r2SCAN+rVV10 run on trigonal CsHg₂Cl₅ (P31m) finished: calculated density = 4.85 g/cm³, E_compound − E_competing phases = 70 meV/atom, E_coh per atom = 2.29 eV/atom
r2SCAN, from the optical spectrum run on orthorhombic MgNiPb (Pnma) finished: ωp,intra = 4.35 eV
DFT-PBE run on CrTiN2 (P4/mmm) finished: calculated density = 5.77 g/cm³, E_compound − E_competing phases = 34 meV/atom, E_coh per atom = 6.07 eV/atom, DOS at the Fermi level = 0.35 per eV per atom
WC run on tetragonal LiGaO₂ (lithium gallium oxide) (I4₁/amd) finished: computed Eg = 3.3 eV [expt.: LiGaO2 (Pna21): band gap = 5.6 eV (powder, optical band gap)]
DFT-r2SCAN run on tetragonal Sr₂PmAlO₅ (P4mm) finished: calculated density = 5.86 g/cm³, E_compound − E_competing phases = 4 meV/atom
DFT-r2SCAN run on BaAc2P2 (P4/nmm) finished: maximum magnetic moment on an individual atom = 0.09 Bohr magnetons, magnetisation μ0M = 0.01 T, absolute value of the spin polarization at EF = 11 %, energy of the lowest non-ferromagnetic order relative to the ferromagnetic state = 112.7 meV per magnetic atom
PBE+D3(BJ) run on rhombohedral Al₂SeS (R3m), two-dimensional (2D) nanosheet, 3L finished: energy of cleavage = 0.3 J/m2
DFT (LDA) run on rhombohedral SnB₃ (R3̄m) finished: N(E) within ~0.2 eV of EF = 0.226 states/eV per atom
DFT-r2SCAN run on orthorhombic ScOF (scandium oxide fluoride) (Fdd2) finished: calculated density = 3.89 g/cm³, E_coh per atom = 6.64 eV/atom
DFT-r2SCAN run on tetragonal CsAlSi (P4/nmm) finished: E_form = -0.1 eV/atom
r2SCAN+rVV10 run on orthorhombic LiMn₄AsTe₃ (P222₁) finished: maximum magnetic moment on an individual atom = 4.05 Bohr magnetons, magnetisation μ0M = 0.00 T, energy of the lowest non-ferromagnetic order relative to the ferromagnetic state = -378 meV per magnetic atom
DFT-PBEsol run on orthorhombic Fe₂CoPd (Cmcm) finished: mean atomic volume = 12 Å³ per atom
DFT-r2SCAN run on orthorhombic CsNiO₂ (Cmce) finished: calculated density = 4.94 g/cm³, E_coh per atom = 4.01 eV/atom
BSE on r2SCAN run on rhombohedral (HF)₃(NF₃) (R3̄) finished: X-ray linear dichroism (XLD) at the nitrogen K edge = 16.366 Mb, BSE depth of the lowest-energy N K-edge XAS peak below the CBM = 9.5 eV
DFT-r2SCAN run on MnV4N5 (C2) finished: calculated density = 6.42 g/cm³, E_coh per atom = 5.71 eV/atom, DOS at the Fermi level = 0.178 per eV per atom
rev-vdW-DF2 run on rhombohedral CdSiSeTe₂ (R3m), two-dimensional (2D) nanosheet, 2L finished: energy of cleavage = 0.3 J/m2